{"formula": "CrSb2", "sg": "Pnnm", "xc": "DFT-r2SCAN", "pressure dependence ∂ν_i/∂P of the highest-frequency vibration [cm-1/GPa]": 7.1, "mode Grüneisen parameter γ(ω_max)": 1.80, "γ_min for phonon modes with ω ≥ 50 cm-1": 0.6, "K_0 [GPa]": 67, "lab value": "CrSb2 (I4/mcm): bulk modulus = 77 GPa (synchrotron powder XRD in a diamond anvil cell)"}
{"formula": "VO3", "sg": "C2/m", "xc": "r2SCAN+rVV10", "pressure dependence ∂ν_i/∂P of the highest-frequency vibration [cm-1/GPa]": -1.6, "mode Grüneisen parameter γ(ω_max)": -0.01, "K_0 [GPa]": 12}
{"formula": "Y2Be2GeO7", "sg": "P-421m", "xc": "DFT-r2SCAN", "pressure dependence ∂ν_i/∂P of the highest-frequency vibration [cm-1/GPa]": 8.5, "mode Grüneisen parameter γ(ω_max)": 1.44, "γ_min for phonon modes with ω ≥ 50 cm-1": 0.61, "K_0 [GPa]": 165}
{"formula": "MnBaTeO6", "sg": "P312", "xc": "r2SCAN+U", "pressure dependence ∂ν_i/∂P of the highest-frequency vibration [cm-1/GPa]": 4.9, "mode Grüneisen parameter γ(ω_max)": 0.70, "γ_min for phonon modes with ω ≥ 50 cm-1": -0.16, "K_0 [GPa]": 98}